Simulation summary

Ba₂AsF₇ (No. 15) was studied in DFT-HSE06, where its calculated minimum direct band gap equals 7.03 eV and its calculated Eg (with SOC) equals 6.97 eV.
ScSe2 (C2/m) was studied in DFT-HSE06, where its calculated minimum direct band gap equals 1.69 eV.
Li₂PbGeS₄ (No. 121) was studied in DFT-HSE06, where its calculated minimum direct band gap equals 3.15 eV.
Within DFT-HSE06, Ba3ZnO4 (Pnma) is found to have a calculated minimum direct band gap of 4.35 eV.
Within r2SCANh, Li24Zr15N28 (P3) is found to have a calculated minimum direct band gap of 2.55 eV, a calculated Eg (with SOC) of 2.16 eV, a calculated density of 4.53 g cm⁻³ and a formation energy with respect to competing phases of 32 meV per atom.
Within r2SCAN+rVV10, NaTlSn₂F₆ (No. 146) is found to have a calculated minimum direct band gap of 3.83 eV and a calculated Eg (with SOC) of 3.25 eV.
Within DFT-HSE06, C₁₄H₈AuFeN₇ (No. 12) is found to have a calculated minimum direct band gap of 2.93 eV, a calculated Eg (with SOC) of 2.82 eV and a calculated direct gap Eg,dir with spin-orbit coupling included of 2.91 eV.
Ca₃V₁₀O₂₅ (No. 1) was studied in DFT-HSE06, where its calculated minimum direct band gap equals 1.72 eV.
Within DFT-HSE06, Cs₄NpBr₇ (No. 12) is found to have a calculated minimum direct band gap of 3.55 eV.
GeTe (No. 63) was studied in r2SCAN+rVV10, where its calculated minimum direct band gap equals 0.51 eV and its calculated Eg (with SOC) equals 0.14 eV. Experiment gives GeTe (distorted rock salt, R3m) a band gap of 0.6 eV.
Cs₂(PF₆)I (No. 166) was studied in DFT-r2SCAN, where its calculated minimum direct band gap equals 4.79 eV and its calculated Eg (with SOC) equals 4.50 eV.
Within DFT-HSE06, SiPN3 (Pmn21) is found to have a calculated minimum direct band gap of 5.48 eV.
Within DFT-HSE06, Cu₆Zn₃As₄S₁₂ (No. 146) is found to have a calculated minimum direct band gap of 1.73 eV and a calculated Eg (with SOC) of 1.63 eV.
Within DFT-r2SCAN, AmSiF₇ (No. 4) is found to have a calculated minimum direct band gap of 0.79 eV and a calculated Eg (with SOC) of 0.48 eV.
Cs₂SnS₄ (No. 12) was studied in DFT-HSE06, where its calculated minimum direct band gap equals 3.11 eV, its calculated Eg (with SOC) equals 2.97 eV and its calculated direct gap Eg,dir with spin-orbit coupling included equals 3.11 eV.
Within DFT-HSE06, YbB₂O₄Cl (No. 2) is found to have a calculated minimum direct band gap of 3.02 eV.
Within r2SCAN+rVV10, ZrSe₂ (No. 186) is found to have a calculated minimum direct band gap of 1.38 eV. When ZrSe2 (P-3m1) is measured, the smallest direct gap is 1.61 eV.
Within DFT-HSE06, KCdMnCl5 (C2/c) is found to have a calculated minimum direct band gap of 4.59 eV.
beta-As₂Te₃ (No. 166) was studied in DFT-HSE06, where its calculated minimum direct band gap equals 0.60 eV and its calculated Eg (with SOC) equals 0.42 eV. When As2Te3 (C2/m) is measured, the band gap is 1.0 eV (298 K). When As2Te3 (monoclinic, C2/m) is measured, the band gap is 1.0 eV (0 K).
Within DFT-HSE06, Y₂Ge₂O₇ (No. 12) is found to have a calculated minimum direct band gap of 5.90 eV and a calculated Eg (with SOC) of 5.90 eV.
Within DFT-HSE06, Sn₂NI (No. 15) is found to have a calculated minimum direct band gap of 1.71 eV.
Al₃CrVSiO₁₂ (No. 2) was studied in DFT-HSE06, where its calculated minimum direct band gap equals 2.63 eV.
Within DFT-HSE06, RbBe(BF₄)F₂ (No. 6) is found to have a calculated minimum direct band gap of 9.15 eV.
tetragonal Ru2Si3 (P-4c2) was studied in DFT-r2SCAN, where its calculated minimum direct band gap equals 0.52 eV. Experiment gives it a band gap of 0.44 eV (high-temperature, thermal gap).